| Formula | Symmetry | Case | Functional | Result | expt. |
|---|---|---|---|---|---|
| TiGe3 | P2_1/m, No. 11 | - | PET-MAD, harmonic, at constant volume, on a structure that the potential relaxed and DFT didn't | constant-volume heat capacity C_V at 298 K (MLIP, harmonic approximation) 92.4 J/(mol K) | - |
| D1a Ni4W | - | - | r²SCAN | energy above the convex hull 0.0 meV per atom; energy of cohesion 5.38 eV atom⁻¹; electronic density of states at the Fermi level N(E_F) 0.87 per eV per atom; bare Sommerfeld coefficient 10.25 mJ/(mol K²); ρ 12.24 g/cm3; E_form (SOC) -0.057 eV atom⁻¹ | - |
| α-cadmium(II) sulfate (CdSO4) | - | under 2 GPa | PBEsol | lowest q = 0 optical phonon frequency ν_opt (minus sign if imaginary) 61.19 cm⁻¹; average linear CTE at 300 K 10.56 ppm/°C; thermodynamic Grüneisen parameter γ_th at 300 K 1.011; Cp (300 K) 102.12 J/(mol K); S_298.15 124.38 J/(mol K) | CdSO4 (Pmn21) at ambient pressure: heat capacity = 99.6 J/(mol K) (298.15 K, calorimetry); CdSO4 (orthorhombic, Pmn21) at ambient pressure: standard entropy = 123 J/(mol K) (298 K) |
| Al3NiCa3Si2 | P-62m, No. 189 | (10-10) face, 5.9 Å slab | PBEsol+DMFT | Sommerfeld coefficient 23.967 mJ/(mol K²) | - |
| Pr2Co2Al | Immm | - | r²SCAN | energy above the convex hull 99 meV per atom; electronic density of states at the Fermi level N(E_F) 0.57 per eV per atom; bare Sommerfeld coefficient 6.70 mJ/(mol K²); ρ 6.75 g/cm3; total magnetic moment without the 4f contribution 2.36 μB per formula unit | - |
| full-Heusler NbFe2Ga | Fm-3m | - | PBEsol | lowest q = 0 optical phonon frequency ν_opt (minus sign if imaginary) 219.4 cm⁻¹; average linear CTE at 300 K 7.259 ppm/°C; thermodynamic Grüneisen parameter γ_th at 300 K 1.712; Cp (300 K) 91.56 J/(mol K); S_298.15 102.16 J/(mol K) | - |
| CsLi2Cu2Br6 | P-1 | - | r2SCAN+rVV10 | energy above the convex hull 35 meV per atom; energy of cohesion 3.10 eV atom⁻¹; electronic density of states at the Fermi level N(E_F) 0.21 per eV per atom; bare Sommerfeld coefficient 5.5 mJ/(mol K²); ρ 4.29 g/cm3 | - |
| Hf7Ca2O16 | R-3, No. 148 | - | r²SCAN | vibrational entropy at 50 K 30 J/(mol K); vibrational entropy at 100 K 123 J/(mol K); vibrational entropy at 200 K 325 J/(mol K); vibrational entropy at 298 K 497 J/(mol K); vibrational entropy at 600 K 875 J/(mol K); vibrational entropy at 1000 K 1178 J/(mol K) | - |
| PdNi6W | P4/mmm, No. 123 | - | r²SCAN | energy above the convex hull 45 meV per atom; energy of cohesion 5.00 eV atom⁻¹; electronic density of states at the Fermi level N(E_F) 0.50 per eV per atom; bare Sommerfeld coefficient 9.44 mJ/(mol K²); ρ 11.46 g/cm3; E_form (SOC) -0.002 eV atom⁻¹ | - |
| W2V2Nb3 | C2/m, No. 12 | - | r²SCAN | energy above the convex hull 79 meV per atom; energy of cohesion 6.36 eV atom⁻¹; electronic density of states at the Fermi level N(E_F) 1.10 per eV per atom; bare Sommerfeld coefficient 18.13 mJ/(mol K²); ρ 11.06 g/cm3; E_form (SOC) 0.013 eV atom⁻¹ | - |
| Ru3Sc3Ge2B | P-62m, No. 189 | - | r²SCAN | energy above the convex hull 0.0 meV per atom; energy of cohesion 5.82 eV atom⁻¹; electronic density of states at the Fermi level N(E_F) 0.29 per eV per atom; bare Sommerfeld coefficient 6.21 mJ/(mol K²); ρ 7.38 g/cm3 | - |
| Ru3GaC | Pm-3m | - | PBEsol+DMFT | Sommerfeld coefficient 19.275 mJ/(mol K²) | - |
| 1T-TiTe2 | P-3m1 | +1% uniaxial strain along [1-100] | PBEsol+DMFT | Sommerfeld coefficient 3.741 mJ/(mol K²) | - |
| Al4RhRu | Cmmm, No. 65 | - | PBEsol+DMFT | Sommerfeld coefficient 10.218 mJ/(mol K²) | - |
| MgFeInO4 | Imma | - | r2SCAN+U | molar heat capacity at constant volume at 50 K 13.3 J/(mol K); molar heat capacity at constant volume at 100 K 45.5 J/(mol K); molar heat capacity at constant volume at 200 K 104.3 J/(mol K); molar heat capacity at constant volume at 298 K 134.4 J/(mol K); molar heat capacity at constant volume at 600 K 162.4 J/(mol K); molar heat capacity at constant volume at 1000 K 170.1 J/(mol K) | - |
| Pd3CoTa8 | P4/mmm, No. 123 | - | PBEsol+DMFT | Sommerfeld coefficient 28.07 mJ/(mol K²) | - |
| ZrCuNa2O4 | C2/m, No. 12 | - | a learned potential, harmonic, on a structure that the potential relaxed and DFT didn't | ω_upper/ω_lower of the lowest phonon gap (MLIP, 1 if none) 1; ZPE (MLIP) 58.3 meV per atom; vibrational entropy at 298 K by a learned potential 163.2 J/(mol K) | - |
| CeK2CsCl8 | P2/m, No. 10 | - | r2SCAN+rVV10 | energy above the convex hull 39 meV per atom; energy of cohesion 3.61 eV atom⁻¹; electronic density of states at the Fermi level N(E_F) 0.09 per eV per atom; bare Sommerfeld coefficient 2.6 mJ/(mol K²); ρ 2.98 g/cm3 | - |
| YTeO3(NO3) | Cmce | - | r2SCAN+rVV10 | vibrational entropy at 50 K 18.9 J/(mol K); vibrational entropy at 100 K 59.4 J/(mol K); vibrational entropy at 200 K 131.4 J/(mol K); vibrational entropy at 298 K 188.1 J/(mol K); vibrational entropy at 600 K 312.3 J/(mol K); vibrational entropy at 1000 K 417.6 J/(mol K) | - |
| FeMnSi4 | P4/mmm, No. 123 | - | r²SCAN | energy above the convex hull 61 meV per atom; energy of cohesion 4.63 eV atom⁻¹; electronic density of states at the Fermi level N(E_F) 0.34 per eV per atom; bare Sommerfeld coefficient 4.86 mJ/(mol K²); ρ 4.93 g/cm3 | - |
| BiAu2Cs4Sb | Amm2, No. 38 | - | r2SCAN+rVV10 | molar heat capacity at constant volume at 50 K 151.2 J/(mol K); molar heat capacity at constant volume at 100 K 183.2 J/(mol K); molar heat capacity at constant volume at 200 K 195.2 J/(mol K); molar heat capacity at constant volume at 298 K 197.6 J/(mol K); molar heat capacity at constant volume at 600 K 199.2 J/(mol K); molar heat capacity at constant volume at 1000 K 199.2 J/(mol K) | - |
| GaAl3Ru4Mn4Nb4 | P-43m, No. 215 | - | PBEsol+DMFT | Sommerfeld coefficient 95.82 mJ/(mol K²) | - |
| Al3NiTa2 | R-3m, No. 166 | - | PBEsol+DMFT | Sommerfeld coefficient 6.636 mJ/(mol K²) | - |
| Al2Fe3Ti | P4/mmm, No. 123 | (001)-plane biaxial strain: -3.6% | PBEsol+DMFT | Sommerfeld coefficient 30.666 mJ/(mol K²) | - |